Simulation summary

| Crystal | Symmetry | Case | Functional | Volume [Å³/atom] | experimental value |
|---|---|---|---|---|---|
| BaCa2Br6 | P-31m | - | r²SCAN+rVV10 | 36 | - |
| GaAlP2 | P3m1 | at 4 GPa | GFN1-xTB (tight binding) | 21 | - |
| LaAuSb2 | P4/nmm | - | PET-OMAD-S (machine-learned potential) | 25 | volume 25.66 Å³/atom (diffraction) |
| RbCu3S2 | C2/m | - | r²SCAN+rVV10 | 18 | - |
| Tl2MoCl6 | I4/mmm | - | r²SCAN+U+rVV10 | 26 | - |
| 2H-SiC | - | +3% biaxial strain in the (0001) plane | r²SCAN+D4 | 11 | unstrained SiC (P63mc): volume 10.34 Å³/atom (diffraction) |
| Au | Fm-3m | - | PBEsol | 17 | volume 16.96 Å³/atom (diffraction) |
| ordered Hf0.75Zr0.25N | Pm-3m | - | r2SCAN | 12 | - |
| tetragonal InTe | I4/mcm | - | r2SCAN | 33 | InTe (Fm-3m): volume 29.22 Å³/atom (diffraction) |
| TiNbSiGe | Cmm2 | - | r2SCAN | 16 | - |
| MgVO4H2 | P2_1/c | - | r²SCAN+D3 | 8 | - |
| ordered Cs0.8K0.2F | R-3m | - | HSE06 | 26 | - |